formula & symmetry & system & theory & remark & result & measured \\
\hline
Sb₂PI & P3m1 & under 3 GPa & r²SCAN+D3(BJ) & - & unit-cell edge length a 3.895 Å; c-axis length 24.27 Å; ρ 6.272 g/cm^3; average nearest-neighbor distance 2.847 Å; d_min(Sb–first shell) 2.627 Å; longest Sb bond length in the first coordination shell 3.246 Å & - \\
L21 AlNi₂Sc & - & - & r²SCAN & - & hyperbolic bandwidth 0.00 eV; chroma 1; CIE L* 71; redness (a*) -1; b* 0.00; minimum plasma frequency over polarization directions 5.41 eV & - \\
Y2CI2 & R-3m & - & r²SCAN+rVV10 & - & low-frequency dielectric constant 27.6 & - \\
zircon-type LuVO4 & I41/amd & at 6 GPa & GGA-PBEsol & without LO-TO splitting & highest-frequency Γ mode without LO–TO splitting 939 cm-1 & LuVO4 (I41/amd) at ambient pressure: highest zone-centre phonon = 899 cm⁻¹ (Raman) \\
TaWTe4 & Pmn21 & - & rev-vdW-DF2 & - & ρ 9.33 g/cm^3; energy relative to the most stable decomposition products 4 meV/atom; DOS at EF 0.40 per eV per atom & - \\
Pd₂Y₃ & C2/m & - & r²SCAN & - & ρ 6.43 g/cm^3; energy relative to the most stable decomposition products -1 meV/atom; crystal binding energy relative to isolated atoms 4.86 eV atom⁻¹; DOS at EF 0.71 per eV per atom & - \\
LiCuO & I4/mmm & - & r²SCAN & - & calculated min. direct gap 2.07 eV & - \\
monoclinic InSe & C2/m & sheet, 1 layer & HSE06@PBE & - & calculated energy gap 2.37 eV & InSe (gamma, layered, R3m): optical gap = 1.9 eV (few layers, 2 layers, photoluminescence) \\
Zr₂Si & I4/mcm & - & GGA-PBE & - & modulus of rigidity (G) 88 GPa; elastic modulus 214 GPa & - \\
GaNi₂BaGe & Pnma & - & r²SCAN+rVV10 & - & ρ 6.50 g/cm^3; energy relative to the most stable decomposition products 59 meV/atom; crystal binding energy relative to isolated atoms 4.28 eV atom⁻¹; DOS at EF 0.40 per eV per atom & - \\
Tc₂N & P6₃/mmc & - & r²SCAN & - & atomic volume 11.1 A^3/atom & - \\
Ti2InC & P63/mmc & +2% biaxial strain in the (0001) plane & PET-OMat-S (machine-learned potential) & - & atomic volume 15.7 A^3/atom & - \\